Computed values

- CsAu₂As [Cmcm]: r²SCAN+rVV10 electron density-of-states effective mass 0.42 m_e, effective density of states at the conduction band edge at 300 K 6.9e+18 cm^-3, splitting between the lowest and second-lowest conduction bands 0.21 eV, effective mass of holes 0.66 m_e, DOS effective mass m*_DOS (holes) 2.3 m_e, NV (300 K) 8.8e+19 cm^-3
- Sr₂ZnAs₂ [Cmc2₁], T = 600 K: r²SCAN+rVV10 median velocity of phonons carrying heat along the worst-conducting direction 1.8 km s⁻¹, τ_median of heat carriers along the axis of smallest κ 3.5 ps
- Y₂NiGe₃ [Pmm2]: r²SCAN interband ε2 at 3 eV 15, interband ε2 at 5 eV 9.9
- PtCu₂ [Cmcm]: GGA-PBEsol volume per atom 12.7 Å3/atom
- ordered GeS₁.₅Se₀.₅ [Pm]: r²SCAN+rVV10 shortest bond length from Ge to its first coordination sphere 2.395 Å, longest center-to-vertex distance in the Ge coordination polyhedron 2.520 Å
- UAuSi [P-6m2]: r²SCAN imaginary part of the dielectric function at 633 nm 20
- CuInTe₂ (110) (I-42d) with an AgGaTe₂ (110) (I-42d) overlayer: r²SCAN+rVV10 with HSE06 band edges valence band lineup (AgGaTe₂ measured from CuInTe₂) -0.121 eV, conduction band lineup (AgGaTe₂ measured from CuInTe₂) 0.106 eV
- m-zirconia, point defect H(O), Wyckoff 4e, x = 0.43, y = 0.17, z = 0.66: HSE06 PL band width W(300 K) for hole capture by the 0 state 0.62 eV
- amorphous Si94Sr6 oxide: HSE06 (remark: a learned potential made the glass) computed gap with tail states 5.672 eV
- MnPdIrO₆ [P-31c]: r²SCAN+U Mn 3d projected DOS at the Fermi level (states/eV per Mn atom) 0.25, Pd 4d projected DOS at the Fermi level (states/eV per Pd atom) 0.12, Ir 5d projected DOS at the Fermi level (states/eV per Ir atom) 0.30, O 2p projected DOS at the Fermi level (states/eV per O atom) 0.11
- vacancy-ordered double perovskite rubidium hexachloroplatinate, +0.5% (001) biaxial strain: r²SCAN volume per atom 27.8 Å3/atom; vs measured: unstrained Rb2PtCl6 (Fm-3m): volume 26.82 Å³/atom (diffraction)
- ZrSeS/MoSTe bilayer: r²SCAN+rVV10 (remark: unreliable, as it has next to no gap) binding energy between the layers 16.19 meV/Å², separation between the two sheets 3.583 Å, interfacial dipole 0.48 eV